Calculated properties

Q: What does GFN1-xTB (tight binding) give for B8 aluminum arsenide (remark: doubtful: it relaxed to a cell whose proportions differ from the given one's by over 8%)?
A: The Voigt–Reuss–Hill shear modulus is 22.54 GPa, the modulus of elasticity (Hill average) is 62.16 GPa, the second-order elastic constant C11 is 103.5 GPa, the second-order elastic constant C12 is 82.91 GPa, the second-order elastic constant C13 is 57.87 GPa and the second-order elastic constant C33 is 169.8 GPa.
Experiment gives AlAs (F-43m) a shear modulus of 44 GPa and a Young's modulus of 116 GPa.

Q: What does r2SCAN+rVV10 give for Pd6AgHg5 [P2/m, monoclinic]?
A: The elastic shear modulus is 42 GPa and the Young's modulus E is 115 GPa.

Q: What does r2SCAN+rVV10 give for C14Cl10 [P-1, triclinic]?
A: The calculated minimum vertical gap between the valence and conduction bands is 1.42 eV.

Task: estimate the HSE06+D3(BJ) result for mercuric telluride [Pnma, orthorhombic].
Answer: V/N 31.1 Å3/atom
In experiments on HgTe (F-43m), the volume is 33.50 Å³/atom (diffraction).

Task: estimate the r2SCAN+U result for Rb2PuBr4Cl2 [C2/m, monoclinic].
Answer: V/N 34.7 Å3/atom

Q: What does r2SCAN give for CaBi6O4(PO4)4 [P-1, triclinic]?
A: The convex hull distance ΔE_hull is 0.0 meV atom⁻¹, the cohesive energy per atom is 4.88 eV per atom, the ρ is 6.89 g/cm3 and the spin-orbit-corrected formation energy per atom is -2.003 eV per atom.

Q: What does r2SCAN give for the (210) facet of aluminum oxide [Pbcn, orthorhombic]?
A: The specific surface energy is 1.75 J/m2.
In experiments on Al2O3 (phase not stated), the mean surface energy is 0.905 J/m² (polycrystal).

Q: What does r2SCAN with HSE06 band edges give for Ni on the Ag site in Ag3NSeO3 [R3c, rhombohedral]?
A: The (+/0) level relative to the valence band maximum is 1.37 eV and the (+/0) level's depth below the conduction band minimum is 0.48 eV.

Task: estimate the r2SCAN result for CaMg3In2 [C2/m, monoclinic].
Answer: bare plasma frequency ω_pl 3.87 eV, square root of the mean-square Fermi velocity 6.35 ×10⁵ m/s, ρ_0 × λ 22.2 ×10⁻¹⁶ Ω m², ω_p,min 2.90 eV, largest principal plasma frequency 4.39 eV and ρλ product along the best axis 18.7 ×10⁻¹⁶ Ω m²

Task: estimate the r2SCAN result for Y2W3O12 [P-1] (temperature: 300).
Answer: lattice thermal conductivity along the c axis at room temperature (BTE, r2SCAN) 1.39 W m⁻¹ K⁻¹

Task: estimate the r2SCAN+rVV10 result for a random solid solution of GeSeS [I-42d, tetragonal].
Answer: V/N 25.2 Å3/atom

Task: estimate the r2SCAN+rVV10 result for Ca6Te5 [C2/m].
Answer: electron band mass 0.57 m₀